We ran r2SCAN+rVV10 on BaSr3Zr4Se12 [Pm] and found that its bulk over shear modulus is 1.78, its longitudinal sound speed is 4.09 km/s, its transverse sound speed is 2.32 km/s, its mean sound speed is 2.58 km/s, its Debye temperature is 259 K and its minimum lattice thermal conductivity is 0.55 W/(m K).

We ran r2SCAN+rVV10 on Sr₂SnS₄ [Cmmm, No. 65] and found that its bulk over shear modulus is 1.71, its longitudinal sound speed is 4.75 km/s, its transverse sound speed is 2.72 km/s, its mean sound speed is 3.02 km/s, its Debye temperature is 294 K and its minimum lattice thermal conductivity is 0.61 W/(m K).

We ran r2SCAN+rVV10 on ZrI₄ [C2/c, No. 15] and found that its bulk over shear modulus is 1.69, its longitudinal sound speed is 2.10 km/s, its transverse sound speed is 1.21 km/s, its mean sound speed is 1.34 km/s, its Debye temperature is 116 K and its minimum lattice thermal conductivity is 0.21 W/(m K).

When Ba₃Te₂ [R-3m, No. 166] is calculated with r2SCAN+rVV10 (remark: metallic, and in good metals electrons carry most of the heat), the bulk over shear modulus is 2.14, the longitudinal sound speed is 2.77 km/s, the transverse sound speed is 1.48 km/s, the mean sound speed is 1.66 km/s, the Debye temperature is 134 K and the minimum lattice thermal conductivity is 0.23 W/(m K).

When ZrCu₅Al₇ [Imm2, No. 44] is calculated with r2SCAN meta-GGA (remark: metallic, and in good metals electrons carry most of the heat), the bulk over shear modulus is 1.56, the longitudinal sound speed is 6.71 km/s, the transverse sound speed is 3.95 km/s, the mean sound speed is 4.38 km/s, the Debye temperature is 539 K and the minimum lattice thermal conductivity is 1.4 W/(m K).

We ran r2SCAN meta-GGA on Zr₂Pt₉Al [P4/mmm, No. 123] (remark: metallic, and in good metals electrons carry most of the heat) and found that its bulk over shear modulus is 2.45, its longitudinal sound speed is 4.66 km/s, its transverse sound speed is 2.39 km/s, its mean sound speed is 2.68 km/s, its Debye temperature is 318 K and its minimum lattice thermal conductivity is 0.84 W/(m K).

When YScIn₂ [Pmmm, No. 47] is calculated with r2SCAN meta-GGA (remark: metallic, and in good metals electrons carry most of the heat), the bulk over shear modulus is 2.02, the longitudinal sound speed is 4.20 km/s, the transverse sound speed is 2.29 km/s, the mean sound speed is 2.56 km/s, the Debye temperature is 263 K and the minimum lattice thermal conductivity is 0.58 W/(m K).

We ran r2SCAN+rVV10 on Ca₃Ag₂Sn₂P₄ [P-3m1, No. 164] (remark: metallic, and in good metals electrons carry most of the heat) and found that its bulk over shear modulus is 2.37, its longitudinal sound speed is 4.18 km/s, its transverse sound speed is 2.17 km/s, its mean sound speed is 2.43 km/s, its Debye temperature is 253 K and its minimum lattice thermal conductivity is 0.58 W/(m K).

When Sc₃Pt₂Ga₃ [P-62m, No. 189] is calculated with r2SCAN meta-GGA (remark: metallic, and in good metals electrons carry most of the heat), the bulk over shear modulus is 2.55, the longitudinal sound speed is 4.44 km/s, the transverse sound speed is 2.26 km/s, the mean sound speed is 2.53 km/s, the Debye temperature is 286 K and the minimum lattice thermal conductivity is 0.72 W/(m K).

When Er₃Pd₈Sb₄ [Fm-3m, No. 225] is calculated with r2SCAN meta-GGA (remark: metallic, and in good metals electrons carry most of the heat), the bulk over shear modulus is 3.93, the longitudinal sound speed is 4.00 km/s, the transverse sound speed is 1.74 km/s, the mean sound speed is 1.97 km/s, the Debye temperature is 220 K and the minimum lattice thermal conductivity is 0.59 W/(m K).

When CaAgAuZn₂ [Imm2, No. 44] is calculated with r2SCAN meta-GGA (remark: metallic, and in good metals electrons carry most of the heat), the bulk over shear modulus is 4.34, the longitudinal sound speed is 3.41 km/s, the transverse sound speed is 1.43 km/s, the mean sound speed is 1.62 km/s, the Debye temperature is 178 K and the minimum lattice thermal conductivity is 0.48 W/(m K).

When NaClO₄·H₂O [C2/c, No. 15] is calculated with r2SCAN meta-GGA, the bulk over shear modulus is 2.21, the longitudinal sound speed is 3.48 km/s, the transverse sound speed is 1.85 km/s, the mean sound speed is 2.07 km/s, the Debye temperature is 268 K and the minimum lattice thermal conductivity is 0.76 W/(m K).

When Sr₃MoO₆ [C2/m, No. 12] is calculated with r2SCAN meta-GGA, the bulk over shear modulus is 3.30, the longitudinal sound speed is 5.57 km/s, the transverse sound speed is 2.59 km/s, the mean sound speed is 2.92 km/s, the Debye temperature is 354 K and the minimum lattice thermal conductivity is 0.99 W/(m K).

We ran r2SCAN meta-GGA on half-Heusler ScAuSn and found that its bulk over shear modulus is 1.97, its longitudinal sound speed is 4.36 km/s, its transverse sound speed is 2.40 km/s, its mean sound speed is 2.68 km/s, its Debye temperature is 282 K and its minimum lattice thermal conductivity is 0.64 W/(m K). When it is measured, the mean speed of sound is 2.906 km/s (polycrystal).

When Ca₃Ni₂Zn₂As₄ [P-3m1, No. 164] is calculated with r2SCAN meta-GGA (remark: metallic, and in good metals electrons carry most of the heat), the bulk over shear modulus is 1.81, the longitudinal sound speed is 5.03 km/s, the transverse sound speed is 2.84 km/s, the mean sound speed is 3.16 km/s, the Debye temperature is 347 K and the minimum lattice thermal conductivity is 0.81 W/(m K).

When Y3Al11 [Immm] is calculated with r2SCAN meta-GGA (remark: metallic, and in good metals electrons carry most of the heat), the bulk over shear modulus is 1.96, the longitudinal sound speed is 6.28 km/s, the transverse sound speed is 3.46 km/s, the mean sound speed is 3.86 km/s, the Debye temperature is 428 K and the minimum lattice thermal conductivity is 1.0 W/(m K).

We ran r2SCAN+U on NiInO₃ [R3c, No. 161] (remark: metallic, and in good metals electrons carry most of the heat) and found that its bulk over shear modulus is 2.40, its longitudinal sound speed is 6.06 km/s, its transverse sound speed is 3.14 km/s, its mean sound speed is 3.51 km/s, its Debye temperature is 475 K and its minimum lattice thermal conductivity is 1.4 W/(m K).

When La3Al4Si2 [C2/m] is calculated with r2SCAN meta-GGA (remark: metallic, and in good metals electrons carry most of the heat), the bulk over shear modulus is 1.30, the longitudinal sound speed is 5.82 km/s, the transverse sound speed is 3.59 km/s, the mean sound speed is 3.96 km/s, the Debye temperature is 409 K and the minimum lattice thermal conductivity is 0.87 W/(m K).

When TiNiPdZn [I-4m2, No. 119] is calculated with r2SCAN meta-GGA (remark: metallic, and in good metals electrons carry most of the heat), the bulk over shear modulus is 3.06, the longitudinal sound speed is 5.40 km/s, the transverse sound speed is 2.58 km/s, the mean sound speed is 2.90 km/s, the Debye temperature is 363 K and the minimum lattice thermal conductivity is 1.0 W/(m K).

When MoPt₂Zn [P4/mmm, No. 123] is calculated with r2SCAN meta-GGA (remark: metallic, and in good metals electrons carry most of the heat), the bulk over shear modulus is 2.21, the longitudinal sound speed is 4.86 km/s, the transverse sound speed is 2.58 km/s, the mean sound speed is 2.88 km/s, the Debye temperature is 350 K and the minimum lattice thermal conductivity is 0.93 W/(m K).

We ran r2SCAN+rVV10 on Y2FeB [R3m] (remark: metallic, and in good metals electrons carry most of the heat) and found that its bulk over shear modulus is 2.86, its longitudinal sound speed is 4.19 km/s, its transverse sound speed is 2.05 km/s, its mean sound speed is 2.30 km/s, its Debye temperature is 251 K and its minimum lattice thermal conductivity is 0.62 W/(m K).

We ran r2SCAN meta-GGA on MnAg2Au8 [C2/m] (remark: metallic, and in good metals electrons carry most of the heat) and found that its bulk over shear modulus is 4.56, its longitudinal sound speed is 3.33 km/s, its transverse sound speed is 1.37 km/s, its mean sound speed is 1.55 km/s, its Debye temperature is 179 K and its minimum lattice thermal conductivity is 0.51 W/(m K).

When Ba₃In₉Bi₂ [Immm, No. 71] is calculated with r2SCAN meta-GGA (remark: metallic, and in good metals electrons carry most of the heat), the bulk over shear modulus is 2.39, the longitudinal sound speed is 2.90 km/s, the transverse sound speed is 1.50 km/s, the mean sound speed is 1.68 km/s, the Debye temperature is 158 K and the minimum lattice thermal conductivity is 0.33 W/(m K).

We ran r2SCAN meta-GGA on Ti5Si3 [I4/mcm] (remark: metallic, and in good metals electrons carry most of the heat) and found that its bulk over shear modulus is 1.53, its longitudinal sound speed is 7.78 km/s, its transverse sound speed is 4.59 km/s, its mean sound speed is 5.09 km/s, its Debye temperature is 609 K and its minimum lattice thermal conductivity is 1.5 W/(m K). As measured, Ti5Si3 (P63/mcm) has a Debye temperature of 506 K.